Simulation summary

When unstrained Bi2O2Se (I4/mmm) is measured, the electron mass is 0.37 m_e (along c). HSE06 predicts that Bi2O2Se in I4/mmm, tetragonal (shear strain of +2.25% between the [001] and [100] directions) has a me* of 0.19 m_e.
r2SCAN+SOC gives AgBaSb in P63/mmc, hexagonal (remark: The undoped crystal's own electrons and holes change the coefficient by 10 μV/K or more up to 10¹⁸ per cm³ at 300 K, up to 10¹⁹ at 600 K and up to 10¹⁹ at 900 K, and the second set's often at heavier doping and lower temperature too. Those values hang on the gap, and on giving electrons and holes the same relaxation time. r2SCAN usually makes a gap too narrow. HSE06 gives these bands a gap of 0.33 eV) a S (undoped, τ ∝ 1/DOS, 300 K) of 225 uV/K, a S (undoped, τ ∝ 1/DOS, 600 K) of 128 uV/K and a S (undoped, τ ∝ 1/DOS, 900 K) of 95 uV/K.
DD-RSH-CAM gives the antimony vacancy in Ir3Ta2MgSb3 in Cc, monoclinic (on the 4a site, fractional coordinates 0.24, 0.08, 0.76) an E(−1/−2) - E_VBM of 0.89 eV, an E_CBM - E(−1/−2) of 0.49 eV, an E(−2/−3) - E_VBM of 1.03 eV and an E_CBM - E(−2/−3) of 0.35 eV.
r2SCAN gives NiBa5 in Cm, monoclinic a 5d-projected local density of states at the Fermi level per eV per barium atom of 0.33 and a 3d-projected local density of states at the Fermi level per eV per nickel atom of 0.093.
r2SCAN+rVV10 gives C10H10N8Ni in P-1 a stiffness matrix element C44 of 7.2 GPa, a stiffness matrix element C55 of 4.0 GPa, a stiffness matrix element C66 of 3.3 GPa, a stiffness matrix element C14 of 0.2 GPa, a stiffness matrix element C15 of 1.2 GPa and a stiffness matrix element C16 of 0.0 GPa.
r2SCAN+SOC gives CuP2 in P21/c, monoclinic (remark: The undoped crystal's own electrons and holes change the coefficient by 10 μV/K or more up to 10¹⁸ per cm³ at 900 K, and the second set's often at heavier doping and lower temperature too. Those values hang on the gap, and on giving electrons and holes the same relaxation time. r2SCAN usually makes a gap too narrow. HSE06 gives these bands a gap of 1.52 eV) a largest principal value of the undoped σ/τ tensor at 600 K of 0.0011 ×10¹⁸ per Ω m s, a largest principal value of the undoped σ/τ tensor at 900 K of 0.051 ×10¹⁸ per Ω m s, an electrical conductivity divided by relaxation time (undoped, second-best conducting axis, 600 K) of 0.00095 ×10¹⁸ per Ω m s, an electrical conductivity divided by relaxation time (undoped, second-best conducting axis, 900 K) of 0.044 ×10¹⁸ per Ω m s, an intrinsic conductivity per relaxation time σ/τ at 600 K along the least conductive axis of 0.00073 ×10¹⁸ per Ω m s and an intrinsic conductivity per relaxation time σ/τ at 900 K along the least conductive axis of 0.031 ×10¹⁸ per Ω m s.
r2SCAN+rVV10 predicts that NaAu(CN3S2)2·3H2O in P-1 has a valence-band hole effective mass at an angle of 2° to a of 2.7 m_e and a mh* (7° from b) of 30 m_e.
r2SCAN gives InPd3Mg3 in R-3m, rhombohedral an electric field gradient Vzz at Mg of 2.23 ×10²¹ V/m², an EFG asymmetry parameter η at the Mg site of 0.07, a magnitude of the Mg quadrupole coupling constant of 10.7 MHz, a maximum magnesium nuclear quadrupole resonance (NQR) frequency of 3.21 MHz, an electric field gradient Vzz at Pd of 7.86 ×10²¹ V/m² and an EFG asymmetry parameter η at the Pd site of 0.16.
r2SCAN predicts that AlCuCa2O5 in Ima2, orthorhombic has a K0 of 141 GPa.
r2SCAN+SOC predicts that electrons in beta-NaVO3 in Pnma (remark: The electrons are so heavy that they may hop rather than move in bands, which the calculation assumes) has a Seebeck coefficient at 600 K and a carrier concentration of 1e+18 cm⁻³ of -855 uV/K, a Seebeck coefficient at 600 K and a carrier concentration of 1e+19 cm⁻³ of -656 uV/K, a Seebeck coefficient at 600 K and a carrier concentration of 1e+20 cm⁻³ of -458 uV/K and a Seebeck coefficient at 600 K and a carrier concentration of 1e+21 cm⁻³ of -259 uV/K.
HSE06 predicts that NaRb2AsO4 in P21/m, monoclinic has a theoretical smallest direct gap of 5.48 eV and a theoretical energy gap including spin-orbit interaction of 5.46 eV.
r2SCAN+rVV10 predicts that BaLa2Te3 in P-3m1 has a maximum ρλ over the transport axes of 59.2 ×10⁻¹⁶ Ω m².
r2SCAN+rVV10 predicts that UBa2Na3Se6 in C2/m, monoclinic has an electric field gradient Vzz at Ba of 5.41 ×10²¹ V/m², an EFG asymmetry parameter η at the Ba site of 0.36, a magnitude of the Ba quadrupole coupling constant of 30.9 MHz and a maximum barium nuclear quadrupole resonance (NQR) frequency of 15.8 MHz.
r2SCAN+SOC gives MnLiNa2H6 in Fm-3m, cubic a magneto-crystalline anisotropy energy density K_MCA of -0.70 MJ/m³ and a magnetocrystalline anisotropy (MCA) of -0.41 meV per magnetic atom.
r2SCAN+rVV10 with HSE06 band edges predicts that F on S's site in Rb2Hg3S4 in Ibam has a full width at half maximum of the emission band at 300 K for electron capture at charge 0 of 0.47 eV.
r2SCAN predicts that In4Ag4Ba3 in Immm, orthorhombic has an average volume per atom of 30.0 Å³ per atom.
BLYP gives YK3F6 in P21/c, monoclinic (remark: the highest of several in any direction) a LO(Γ) frequency of 440 cm-1.
HSE06+SOC predicts that GaN/In0.0625Al0.9375N on Al0.4375Ga0.5625N(0001) has a conduction band lineup (In0.0625Al0.9375N measured from GaN) of 0.957 eV, a theoretical band gap Eg of GaN of 3.282 eV and a theoretical band gap Eg of In0.0625Al0.9375N of 4.910 eV.
r2SCAN gives Ta6MnRu5 in Immm a maximum ρλ over the transport axes of 29.4 ×10⁻¹⁶ Ω m².
r2SCAN+rVV10 shifted to the HSE06 gap predicts that AlAcSrS4 in P21/m, monoclinic has a photon energy at which the direct absorption coefficient reaches 1 μm⁻¹ of 3.74 eV, a theoretical energy difference ΔE (absorption onset minus band gap) of 0.87 eV, a photon energy at which the direct absorption coefficient reaches 10 μm⁻¹ of 4.67 eV, a direct contribution to the absorption coefficient at 589 nm of 0.00 per μm and a η_max of an ideal 0.5 μm thick solar cell (direct transitions only) of 0.9 %.
r2SCAN+U+rVV10 gives Mo3CsI3Cl4 in P-31c, trigonal a cesium 5p occupation number per atom of 6.0, a DOS-weighted average of E − E_VBM over occupied Cs 5p states of -7.37 eV, a molybdenum 4d occupation number per atom of 5.0, a DOS-weighted average of E − E_VBM over occupied Mo 4d states of -2.46 eV, an iodine 5p occupation number per atom of 5.5 and a DOS-weighted average of E − E_VBM over occupied I 5p states of -0.94 eV.
r2SCAN gives Al9Ir2Y in I41/amd, tetragonal an yttrium 4d occupation number per atom of 2.1, a DOS-weighted average of E − EF over occupied Y 4d states of -2.51 eV, an iridium 5d occupation number per atom of 8.2, a DOS-weighted average of E − EF over occupied Ir 5d states of -3.83 eV, an aluminum 3p occupation number per atom of 2.2 and a DOS-weighted average of E − EF over occupied Al 3p states of -4.48 eV.
r2SCAN+rVV10 gives Ag2LiAsBr6 in R3, rhombohedral a me* of 1.60 m_e.
r2SCAN+rVV10 predicts that NpCe3Rb4Te8 in R-3m, rhombohedral has a ΔE_hull of 0.0 meV/atom, an atomization energy per atom of 4.19 eV/atom, a mass per unit volume of 5.31 g cm⁻³ and a formation energy with SOC of -1.586 eV/atom.